Within r²SCAN+rVV10 with HSE06 band edges, Fm-3m CsF (100) on a Fd-3m Si (110) substrate, fit 2 is found to have a valence band offset ΔEv (positive if lower in Si) of -3.20 eV and a conduction band offset ΔEc (positive if lower in Si) of 3.03 eV.

Within r2SCAN, enargite-type copper selenophosphate is found to have a unit-cell parameter a of 7.675 angstrom, a b of 6.667 angstrom, a unit-cell parameter c of 6.377 angstrom, a density of 5.470 g cm⁻³, a nearest-neighbor distance averaged over all atoms of 2.314 angstrom and a shortest Cu–X distance (X in the first shell) of 2.381 angstrom. In experiments on it, a = 7.697, b = 6.661, c = 6.381 Å (diffraction, on the paper's own axes).

Within r2SCAN, NaSiBO4 (P6_3) is found to have a largest linear electro-optic coefficient of 0.37 pm/V, a (n³r)_max of 1.50 pm/V and a maximum n³r/ε with ε along the applied field of 0.23 pm/V.

Within r2SCAN, Pd6CuZn5 (Cmmm) is found to have a 4d orbital population per Pd atom (occupied states) of 9.6, an occupied Pd 4d band center relative to the Fermi level of -3.23 eV, a 3d orbital population per Cu atom (occupied states) of 9.8, an occupied Cu 3d band center relative to the Fermi level of -2.40 eV, a 3d orbital population per Zn atom (occupied states) of 10 and an occupied Zn 3d band center relative to the Fermi level of -7.42 eV.

Ba2(CN2)Cl2(201) surface (C2/m) was studied in r2SCAN, where its E_surf equals 0.32 J/m2.

Y3As2Bi (P-3m1) (+1.6% biaxial strain in the (0001) plane) was studied in PBEsol (remark: without LO-TO splitting), where its highest Γ-point phonon frequency equals 195 cm^-1.

Within r²SCAN+U, BaCoPaO5 (C2/c) is found to have a calculated minimum vertical gap between the valence and conduction bands of 1.72 eV and a calculated band gap including spin-orbit coupling of 1.63 eV.

Pd2In (C2/m) was studied in r2SCAN, where its 450 nm reflectance equals 52 %, its 550 nm reflectance equals 59 %, its 633 nm reflectance equals 63 % and its 650 nm reflectance equals 64 %.

Within r²SCAN+rVV10, I4/mmm ZrH2 (101)/I4_1/amd HfSiO4 (100) is found to have a shortest distance across the interface of 2.10 angstrom and an interface dipole of -0.25 eV.

RbNdS2 (R-3m) was studied in r²SCAN+rVV10, where its conduction-band effective mass equals 0.56 m_e.

Within r2SCAN, BaScPd (P4/nmm) is found to have a 5p orbital population per Ba atom (occupied states) of 6.0, an occupied Ba 5p band center relative to the Fermi level of -14.56 eV, a 3d orbital population per Sc atom (occupied states) of 1.8, an occupied Sc 3d band center relative to the Fermi level of -2.06 eV, a 4d orbital population per Pd atom (occupied states) of 9.4 and an occupied Pd 4d band center relative to the Fermi level of -3.69 eV.

Pbam Pb3O4 (110)/P6_3/mmc BN (0001) was studied in r²SCAN+rVV10, where its W_sep equals 0.31 J/m2, its shortest distance across the interface equals 3.15 angstrom and its interface dipole equals 0.23 eV.